r2SCAN meta-GGA predicts that Ag4Ga (I4/m, No. 87) has an imaginary part of the dielectric constant due to interband transitions at 3 eV of 5.1 and an imaginary part of the dielectric constant due to interband transitions at 5 eV of 3.5.

r2SCAN meta-GGA gives La2Ni (Cmcm, No. 63) a mean atomic volume of 28.2 Å^3/atom.

r2SCAN meta-GGA gives K2GaNp3O12 (C2/m, No. 12) a cohesion energy of 5.50 eV/atom, a mass density of 5.67 g/cm³ and a ΔEf with SOC of -2.685 eV/atom.

r2SCAN+rVV10 shifted to the HSE06 gap predicts that RbTlS5 (Cm, No. 8) has a theoretical energy difference ΔE (absorption onset minus band gap) of 0.33 eV, a threshold energy for direct absorption of 10 per micrometer of 2.78 eV, an α_dir(589 nm) of 0.00 per μm and an ideal PCE at 0.5 μm absorber thickness (direct transitions only) of 9.7 %.

HSE06 hybrid DFT predicts that a vacancy on the antimony sublattice in ScGeSbO6 (P42nm, No. 102) has a (+3/+2) thermodynamic transition level above the valence band edge of 0.22 eV, a (+3/+2) thermodynamic transition level below the conduction band edge of 3.57 eV, a (−1/−2) thermodynamic transition level above the valence band edge of 2.21 eV, a (−1/−2) thermodynamic transition level below the conduction band edge of 1.58 eV, a (−4/−5) thermodynamic transition level above the valence band edge of 2.53 eV and a (−4/−5) thermodynamic transition level below the conduction band edge of 1.26 eV.

r2SCAN meta-GGA gives Ca3Au3Sn2 (Cmcm) a density of states at the Fermi energy of 0.55 per eV per atom.

HSE06 hybrid DFT gives RbBrF2 (R-3m, No. 166) (biaxially strained by -1.5% in the (0001) plane) a lowest q = 0 optical phonon frequency ν_opt (minus sign if imaginary) of 71.60 1/cm.

DD-RSH-CAM predicts that Ba2HfS4 (Pbam, No. 55) has a theoretical E_gap of 2.74 eV.

DFT (PBEsol) gives ordered Ba0.5Sr0.5Te (R3m, No. 160) a Debye temperature from elastic wave velocities of 180.8 K.

r2SCAN with HSE06 band edges gives a vacancy on the silicon sublattice in ordered MgSiAs1.5P0.5 (C2, No. 5) (optimal growth conditions for forming the defect) (remark: further charges may be stable) an E_f(q = -4, EF = E_VBM) of 9.47 eV.

HSE06 hybrid DFT gives B2 RuAl (Pm-3m) (remark: doubtful: it includes the strain energy of another functional's geometry) a formation enthalpy of -0.82 eV/atom. In the lab, it shows a formation enthalpy of -109 kJ/mol (calorimetry).

HSE06 hybrid DFT predicts that LaGdO2I2 (P4mm, No. 99) has a theoretical monolayer bandgap Eg of 4.66 eV.

SCAN gives cubic sodium sulfide an elastic stiffness constant C11 of 60.8 GPa, an elastic stiffness constant C12 of 18.8 GPa and an elastic stiffness constant C13 of 18.8 GPa. When it is measured, the C11 is 81.4 GPa (antifluorite) and the C12 is 33.4 GPa (antifluorite).

r2SCAN meta-GGA gives a (001)-oriented Cs5Ge3 surface (C2, No. 5) a surface formation energy of 0.09 J/m².

r2SCAN meta-GGA gives Ba2AuIn3Sn4 (P-4m2, No. 115) a mean atomic volume of 30.2 Å^3/atom.

r2SCAN meta-GGA gives the (100) surface of Fe3CoAl4 (P4/mmm) (ending in 4 Al over Fe3Co) a WF of 3.39 eV.

DFT (PBEsol) predicts that a neutral vacancy on the tantalum sublattice (next to 1 Nb and 7 W) in ordered Ta0.75Nb0.25W2 (P3m1, No. 156) (36-site supercell) has a density of states within about 0.4 eV of the Fermi energy of 0.537 states/eV per atom.

r2SCAN meta-GGA predicts that TiRu6Si5 (Cmmm, No. 65) has a mean atomic volume of 12.6 Å^3/atom.

r2SCAN+U+rVV10 gives CrF3·2H2O (P21/c, No. 14) a [101]-direction electron mass of 0.74 m_e.

r2SCAN meta-GGA predicts that CrPuO4(OH)2 (P-1, No. 2) has a density-of-states mass of conduction electrons of 4.8 m_e, a CB effective density of states at room temperature of 2.6e+20 per cm³, an energy separation to the next conduction band of the same spin of 0.07 eV, an energy offset to the CBM of the other spin channel of 0.53 eV, a hole mass of 1.3 m_e and a density of states effective mass of holes of 0.85 m_e.

r2SCAN meta-GGA gives HfNi15Si4 (P4/mmm, No. 123) a mean Bader basin volume V_Bader of Hf of 11.5 Å3, a mean Bader basin volume V_Bader of Ni of 10.8 Å3 and a mean Bader basin volume V_Bader of Si of 10.9 Å3.

r2SCAN+rVV10 with HSE06 band edges predicts that strontium on the rubidium site in RbTi2Br9 (P2/c, No. 13) (remark: further charges may be stable) has a no. of unpaired electrons for defect charge +1 of 0.00 and a no. of unpaired electrons for defect charge 0 of 1.

r2SCAN+rVV10 predicts that copper sulfate (P21/m, No. 11) (T = 300 K) has a κL along a of 2.1 W/m-K, a lattice thermal conductivity along [010] of 1.8 W/m-K and a lattice thermal conductivity along [001] of 0.92 W/m-K.

r2SCAN+U shifted to the HSE06 gap predicts that CaMgCoF6 (P-31c, No. 163) has a threshold energy for direct absorption of 1 per micrometer of 7.78 eV, a theoretical energy difference ΔE (absorption onset minus band gap) of 2.53 eV, a threshold energy for direct absorption of 10 per micrometer of 8.96 eV, an α_dir(589 nm) of 0.00 per μm and an ideal PCE at 0.5 μm absorber thickness (direct transitions only) of 0.0 %.

r2SCAN meta-GGA predicts that the (001) surface of Nd2US5 (Pnma) (ending in S over 3 S) (remark: 4f levels left out) has an isotropic surface stress f (tensile positive) of 1.4 N/m.

r2SCAN+D3(BJ) gives ordered In0.25Ga0.75Te0.25Se0.5S0.25 (Cm, No. 8) a mean atomic volume of 26.9 Å^3/atom.

r2SCAN+rVV10 predicts that chalcopyrite copper gallium telluride (I-42d, No. 122) has a formation enthalpy of -0.32 eV/atom. Experiment gives it a formation enthalpy of -168.2 kJ/mol.

r2SCAN meta-GGA predicts that HfZr2Au6 (C2/m, No. 12) has a minimum Au–Au interatomic distance of 2.87 angstrom, a distance between the nearest hafnium and gold atoms of 2.88 angstrom and a distance between the nearest zirconium and gold atoms of 2.88 angstrom.

r2SCAN meta-GGA predicts that Y2ScCuAl3Ge2 (Amm2, No. 38) has a ratio of absorption cross-section to particle volume for a small sphere suspended in water at wavelengths of 400 to 700 nm of 13 μm²/μm³ and a ratio of absorption cross-section to particle volume for a small sphere suspended in water at wavelengths of 700 to 1350 nm of 3.7 μm²/μm³.

r2SCAN meta-GGA predicts that Ni2AuZn4 (I4/mmm, No. 139) has an optical reflectivity R at 450 nm of 55 %, an optical reflectivity R at 550 nm of 55 %, an optical reflectivity R at 633 nm of 64 % and an optical reflectivity R at 650 nm of 66 %.

DFT (PBEsol) gives MgNiSi (P4/nmm, No. 129) a density of states within about 0.2 eV of the Fermi energy of 0.508 states/eV per atom.

r2SCAN meta-GGA predicts that YPt2Zn5 (Immm) has a L* (CIELAB colour) of 86, an a* of 3, a CIE b* of 6 and a CIELAB chroma C* of 7.